PBEsol+DMFT predicts that Cr3Si-type trimolybdenum silicide (Mo3Si) has an electronic specific heat coefficient Cel/T of 4.932 mJ/(mol K²).
PBEsol+DMFT predicts that orthorhombic Y4Co3Zn (space group Pmm2, No. 25) (+0.5% (010) biaxial strain) has an electronic specific heat coefficient Cel/T of 38.960 mJ/(mol K²).
PBEsol+DMFT predicts that cubic Ti3AlN (space group Pm-3m, No. 221) has an electronic specific heat coefficient Cel/T of 12.220 mJ/(mol K²).
PBEsol+DMFT gives SrRuGa (space group P4/nmm) an electronic specific heat coefficient Cel/T of 4.506 mJ/(mol K²).
PBEsol+DMFT gives LiSmPd2P2 (space group P-3m1) (-1.2% uniaxial strain along [1-100]) an electronic specific heat coefficient Cel/T of 6.492 mJ/(mol K²).
PBEsol+DMFT gives trigonal BaLaNi2P2 (space group P-3m1, No. 164) (in the BaLaNi2As2 lattice) an electronic specific heat coefficient Cel/T of 7.632 mJ/(mol K²).
PBEsol+DMFT gives orthorhombic Pt2Pd2Mg (space group Immm, No. 71) an electronic specific heat coefficient Cel/T of 8.820 mJ/(mol K²).
PBEsol+DMFT predicts that Ti3Cu2Zn (space group P4/mmm) has an electronic specific heat coefficient Cel/T of 43.458 mJ/(mol K²).
PBEsol+DMFT gives Co4Ni (space group I4/m) an electronic specific heat coefficient Cel/T of 65.65 mJ/(mol K²).
PBEsol+DMFT predicts that the (110) face of cubic LiNbOsSn (space group F-43m, No. 216) (film thickness 6.7 Å) has an electronic specific heat coefficient Cel/T of 9.296 mJ/(mol K²).
PBEsol+DMFT predicts that tetragonal YCo2P2 (space group I4/mmm, No. 139) has an electronic specific heat coefficient Cel/T of 29.625 mJ/(mol K²).
PBEsol+DMFT gives FeCoS2 (space group P-4m2) (on the lattice of MnCoS2) an electronic specific heat coefficient Cel/T of 6.864 mJ/(mol K²).
PBEsol+DMFT gives monoclinic HfV2SnS8 (space group P2/m, No. 10) (in the TiV2SnS8 lattice) an electronic specific heat coefficient Cel/T of 46.92 mJ/(mol K²).
PBEsol+DMFT gives cubic IrNi (space group Pm-3m, No. 221) an electronic specific heat coefficient Cel/T of 5.590 mJ/(mol K²).
PBEsol+DMFT gives tetragonal Au5Ni (space group P4/mmm, No. 123) an electronic specific heat coefficient Cel/T of 9.060 mJ/(mol K²).
PBEsol+DMFT gives Ni5CuP (space group P4/mmm) an electronic specific heat coefficient Cel/T of 17.234 mJ/(mol K²).
PBEsol+DMFT predicts that trigonal Ti2MoVN4 (space group P3m1, No. 156) has an electronic specific heat coefficient Cel/T of 16.576 mJ/(mol K²).
PBEsol+DMFT gives cubic VRu7 (space group Fm-3m, No. 225) (in the VNi7 lattice) an electronic specific heat coefficient Cel/T of 14.280 mJ/(mol K²).
PBEsol+DMFT predicts that tetragonal Nb3CN2 (space group I4/mmm, No. 139) has an electronic specific heat coefficient Cel/T of 7.410 mJ/(mol K²).
PBEsol+DMFT predicts that the (010) face of monoclinic Ni3AgSn2Sb (space group Cm, No. 8) (film thickness 8.2 Å) has an electronic specific heat coefficient Cel/T of 13.370 mJ/(mol K²).
PBEsol+DMFT gives cubic Nb (niobium) (space group Pm-3n, No. 223) an electronic specific heat coefficient Cel/T of 3.612 mJ/(mol K²). In the lab, Nb (bcc, Im-3m) shows a Sommerfeld coefficient of 7.66 mJ/(mol K²).
PBEsol+DMFT gives HfNi2Si2 (space group I4/mmm) (-1.5% uniaxial strain along [100]) an electronic specific heat coefficient Cel/T of 5.700 mJ/(mol K²).
PBEsol+DMFT predicts that tetragonal LuFe2Si2 (space group I4/mmm, No. 139) has an electronic specific heat coefficient Cel/T of 15.385 mJ/(mol K²).
PBEsol+DMFT gives orthorhombic VC (vanadium carbide) (space group Cmcm, No. 63) an electronic specific heat coefficient Cel/T of 2.822 mJ/(mol K²). In the lab, VC (Fm-3m) shows a Sommerfeld coefficient of 3.14 mJ/(mol K²) (nearly stoichiometric, composition closest to 1:1).
PBEsol+DMFT predicts that Pd2AgSb (space group P4/mmm) has an electronic specific heat coefficient Cel/T of 2.952 mJ/(mol K²).
PBEsol+DMFT gives TiCo6Al6 (space group Immm) (+2% biaxial strain in the (001) plane) an electronic specific heat coefficient Cel/T of 69.11 mJ/(mol K²).
PBEsol+DMFT gives a (100) thin film of CuBiO3 (with a thickness of about 10 Å, orientation given in the ordered crystal's own axes) an electronic specific heat coefficient Cel/T of 7.425 mJ/(mol K²).
PBEsol+DMFT predicts that cubic Ni2GeS4 (space group Fd-3m, No. 227) (+1.5% (001) biaxial strain) has an electronic specific heat coefficient Cel/T of 25.536 mJ/(mol K²).
PBEsol+DMFT gives kagome iron germanide (FeGe) an electronic specific heat coefficient Cel/T of 39.44 mJ/(mol K²). As measured, FeGe (P213) has a Sommerfeld coefficient of 10.6 mJ/(mol K²) (at low temperatures, from the heat capacity, on single crystals).
PBEsol+DMFT predicts that WRhPtNi (space group I-4m2) has an electronic specific heat coefficient Cel/T of 6.160 mJ/(mol K²).
PBEsol+DMFT gives orthorhombic Mn5Co (space group Cmmm, No. 65) an electronic specific heat coefficient Cel/T of 45.714 mJ/(mol K²).
PBEsol+DMFT gives trigonal HfNbTe4 (space group P-3m1, No. 164) an electronic specific heat coefficient Cel/T of 8.880 mJ/(mol K²).